First-principles data

Formula & Space group & System & Functional & Remark & Result & measured \\
\hline
NiCrTi2 & P4/mmm, No. 123 & - & r²SCAN & - & ρ 6.25 g/cm3 & - \\
(110)-oriented MoSrSiO5 surface & C2/c, No. 15 & terminated by Sr over O, from the bulk band edges & HSE & - & E_vac − E_CBM 0.4 eV & - \\
Mn2Ra3S6 & I4/mmm, No. 139 & - & HSE & - & calculated band gap Eg 0.0 eV & - \\
Ga4Pt2MgY & Amm2, No. 38 & - & r²SCAN & - & bulk modulus K 110 GPa & - \\
PdNiIO6 & P4_2nm, No. 102 & - & r²SCAN & - & heat of formation -0.5 eV/atom & - \\
(011)-oriented Re2RuO6 surface & Pbcn, No. 60 & - & r²SCAN & - & surface energy per unit area 1.7 J/m^2 & - \\
RbNiF6 & R-3m & - & SevenNet-l3i5 (machine-learned potential) & - & elastic stiffness constant C44 5.46 GPa; ν_VRH 0.348; longitudinal acoustic velocity (polycrystalline average) 3.669 km s⁻¹; polycrystalline transverse sound velocity 1.773 km s⁻¹; ΘD (elastic) 236.7 K & - \\
Mg2SrSb2 & P-3m1, No. 164 & - & r²SCAN + spin-orbit coupling & The undoped crystal's own electrons and holes change the coefficient by 10 μV/K or more up to 10¹⁸ per cm³ at 900 K, and the second set's often at heavier doping and lower temperature too. Those values hang on the gap, and on giving electrons and holes the same relaxation time. r2SCAN usually makes a gap too narrow. HSE06 gives these bands a gap of 1.27 eV & S (undoped, 600 K) -213 μV K⁻¹; S (undoped, 900 K) -183 μV K⁻¹ & - \\
Al12RuY4 & Im-3m, No. 229 & - & r²SCAN & - & ε1 at 633 nm 1.7; Im(ε) at 633 nm 23 & - \\
Nb3TaLi4O12 & R3, No. 146 & tungsten on the tantalum site (W_{Ta}) & r²SCAN with HSE06 band edges & further charges may be stable & number of unpaired electrons per defect of charge +1 0.00; number of unpaired electrons per defect of charge 0 1; number of unpaired electrons per defect of charge -1 2 & - \\
HfSr6O8 & Fm-3m, No. 225 & - & r²SCAN & - & per-axis rms displacement of Sr atoms from equilibrium at 0 K 0.039 Å; per-axis rms displacement of Hf atoms from equilibrium at 0 K 0.028 Å; per-axis rms displacement of O atoms from equilibrium at 0 K 0.058 Å & - \\
Ga3CoMn2 & P4/mmm, No. 123 & - & r²SCAN & - & bulk modulus K 111 GPa & - \\
W4NbTa & P-3m1, No. 164 & - & r²SCAN & - & elastic constant C11 419 GPa; elastic constant C12 194 GPa; elastic constant C13 213 GPa; elastic constant C33 390 GPa; elastic constant C44 122 GPa; elastic constant C14 17.8 GPa & - \\
Ti4C & I41/amd & - & HSE & - & frequency of the lowest Γ-point optical mode (negative values denote imaginary frequencies) 98.74 cm⁻¹ & - \\
Na6WN4 & P63mc & - & r²SCAN & - & cohesive energy including spin-orbit coupling 3.46 eV/atom & - \\
Pd2Si on ZnTe(110) & - & - & r²SCAN & - & interfacial energy γ 0.82 J/m^2 & - \\
Sn2Ag2Ba & P4/nmm, No. 129 & - & r²SCAN & - & average Bader charge of Ba 1.29 e; average Bader charge of Ag -0.50 e; average Bader charge of Sn -0.15 e & - \\
CuO & P4_2/mmc, No. 131 & - & MACE-MPA-0 (machine-learned potential) & - & elastic stiffness constant C44 15.38 GPa; ν_VRH 0.405; longitudinal acoustic velocity (polycrystalline average) 5.327 km s⁻¹; polycrystalline transverse sound velocity 2.129 km s⁻¹; ΘD (elastic) 321.1 K & CuO (C2/c): Poisson's ratio 0.31 (polycrystal, measured elastic data extrapolated to full density), Debye temperature 390 K (calorimetric, low-temperature heat capacity) \\
SrRhZn3 & P4/nmm & - & r²SCAN & - & DOS at the Fermi level 0.44 per eV per atom & - \\
Rh3W & Pm-3m, No. 221 & - & r²SCAN & - & average DOS within approximately ±0.2 eV of the Fermi level 0.669 states/eV per atom; average electron speed at the Fermi level 4.139 10⁵ m/s; direction-averaged Drude plasma frequency 5.403 eV; orientation-averaged ρλ product 8.661 10⁻¹⁶ Ω m² & - \\
PdSr6P & C2/m, No. 12 & - & r²SCAN+rVV10 & - & d_interlayer (bulk) 6.52 Å; shortest interlayer contact 4.43 Å & - \\
Cu5(SeO3)4Cl2 & P21/c & - & r²SCAN shifted to the HSE06 gap & - & n∞ 1.95; electronic contribution to the dielectric constant 3.80; n at 589 nm 2.02; long-wavelength birefringence 0.147; birefringence (λ = 589 nm) 0.181; Abbe's number 16 & - \\
Hf2O9P2 & Cmce, No. 64 & - & r²SCAN & - & average Bader charge of Hf 2.82 e; average Bader charge of P 3.91 e; average Bader charge of O -1.50 e & - \\
Pd3MnGe2 & Pnma, No. 62 & - & r²SCAN & - & elongation of the Wulff polyhedron 1.06; flatness of the equilibrium crystal shape 1.2; fractional area of the dominant set of symmetry-equivalent faces on the Wulff polyhedron 32.4 %; mean surface energy of the equilibrium morphology 1.17 J/m^2; formation energy E_f of 5 nm NPs -0.327 eV/atom; degree of sphericity of the equilibrium crystal habit 0.94 & - \\